With r2SCAN, we obtain for half-Heusler YNiBi (space group F-43m) an energy of formation of -0.77 eV per atom.
With r2SCAN, we obtain for kotulskite (PdTe) (space group No. 194) (biaxially strained by +1.5% in the (0001) plane) a resistivity times mean free path, ρλ (in the basal plane) of 12.11 10⁻¹⁶ Ω m², a resistivity times mean free path, ρλ (along c) of 6.830 10⁻¹⁶ Ω m², an energy relative to the unstrained cell of 4.777 meV/atom and a mean in-plane stress, positive in tension of 2.370 GPa.
Calculations on La3Ac3B2N7 (space group No. 8) with r²SCAN+rVV10 yield a spin polarisation of the current, negative for the minority spin of 0.0 %, a root-mean-square Fermi velocity of 4.93 10⁵ m/s, a lowest plasma frequency of any direction of 1.08 eV, a resistivity times mean free path of 82.9 10⁻¹⁶ Ω m², a resistivity times mean free path, along the best axis of 44.6 10⁻¹⁶ Ω m² and a resistivity times mean free path, along the worst axis of 198.7 10⁻¹⁶ Ω m².
Calculations on NpCl4 (space group No. 141) with r2SCAN yield a bulk modulus of 35 GPa.
Calculations on Cr2SbO6 (space group No. 136) with r2SCAN yield a volume of 10.3 Å³ per atom.
With r²SCANh, we obtain for wolframite-type GaTaO4 a calculated least direct gap of 5.20 eV, a density of 8.28 g/cm³ and an energy above competing phases of -17 meV/atom.
With PBEsol, we obtain for MgBeSe2 (space group P3m1) an energy of formation of -0.90 eV per atom.
Calculations on LaSe (space group No. 225) (in the unit cell of LaSb) with PBEsol (remark: doubtful) yield a resistivity at 300 K of 50.8 μΩ cm. In the lab, unstrained LaSe (NaCl type, Fm-3m) shows a resistivity of 50 μΩ cm.
With HSE06, we obtain for KAgS (space group No. 63) a calculated least direct gap of 3.49 eV.
With LDA, we obtain for NaTlI2 (space group I4/mcm) a density of 6.18 g/cm³.
With PBEsol, we obtain for Hf2NbC2N (space group I4mm) a density of 11.72 g/cm³, a mean distance to the nearest neighbour of 2.244 Å, a lattice constant a of 3.184 Å, a lattice constant c of 13.64 Å and a mean distance from the Nb site to its 6 nearest neighbours of 2.258 Å.
Calculations on zinc-blende InP (space group F-43m) with PBEsol yield a volume of 25.4 Å³ per atom. As measured, InP (F-43m) has a volume of 25.03 Å³/atom (diffraction).
With HSEsol, we obtain for ordered Sr0.5Ca0.5Te (space group No. 123) (remark: doubtful: it includes the strain energy of another functional's geometry) an energy of mixing from SrTe and CaTe in the Fm-3m structure of 22.16 meV/atom.
With r2SCAN, we obtain for KZn2(BO3)Cl2 (space group R32) a volume of 20.7 Å³ per atom.
Calculations on Bi2TeF4 (space group No. 166) with r²SCAN, of the electrons alone, at long wavelengths yield a refractive index of 2.865 and a birefringence of 0.183.
With r2SCAN, we obtain for Li3O(NO2) (space group No. 38) a net moment of 0.00 μB per atom.
With r2SCAN, we obtain for Ti5Sn3Si (space group No. 193) a density of 6.45 g/cm³, a cohesive energy of 4.74 eV/atom and a states at Fermi level of 0.651 per eV per atom.
With r2SCAN, we obtain for Ba2NiOsO6 (space group Fm-3m) a lead of parallel spins over the best other order of 18 meV per magnetic atom.
Calculations on PuO2(OH)2 (space group No. 7) with r²SCAN+rVV10 yield a largest atomic moment of 1.64 μB, a magnetisation of 0.28 T and a lead of parallel spins over the best other order of 1 meV per magnetic atom.
With PET-OMAD-S (machine-learned potential), we obtain for AlB2-type HfB2 (space group No. 191) (at 5 GPa) an elastic constant C44 of 236.2 GPa, a Poisson's ratio (Hill average) of 0.153, a longitudinal speed of sound in a polycrystal of 6.758 km/s, a transverse speed of sound in a polycrystal of 4.327 km/s and an elastic Debye temperature of 667.1 K. As measured, HfB2 (P6/mmm) at ambient pressure has a Poisson's ratio of 0.118 and a Debye temperature of 550 K.
Calculations on delafossite CuAlO2 (space group No. 166) with PBEsol yield a lowest optical phonon at the zone centre (negative if imaginary) of 154.8 cm⁻¹, a mean electronic relative permittivity of 5.652, a mean lattice thermal conductivity at 300 K of 59.76 W/(m K), a lattice thermal conductivity across the c axis at 300 K of 54.71 W/(m K), a mean lattice thermal conductivity at 300 K with a single isotope of each element of 60.58 W/(m K) and a long-wavelength refractive index (mean over directions) of 2.377. In the lab, it shows an electronic permittivity of 5.1 (single crystal, in the basal plane, fit to refractive-index dispersion from interference fringes), a thermal conductivity of 3.5 W/(m K) (delafossite, 298 K, bulk material) and a thermal conductivity of 3.5 W/(m K) (delafossite, 298 K).
With PBE, we obtain for Al3N2As (space group No. 156) a volume of 14.1 Å³ per atom.
Calculations on HfTiN2 (space group P-6m2) with SCAN (remark: doubtful: it includes the strain energy of another functional's geometry) yield an energy of formation of -1.87 eV per atom.
Calculations on InGa2P2As (space group No. 156) with PBE yield a hole mass (harmonic mean over directions) of 0.092 m_e.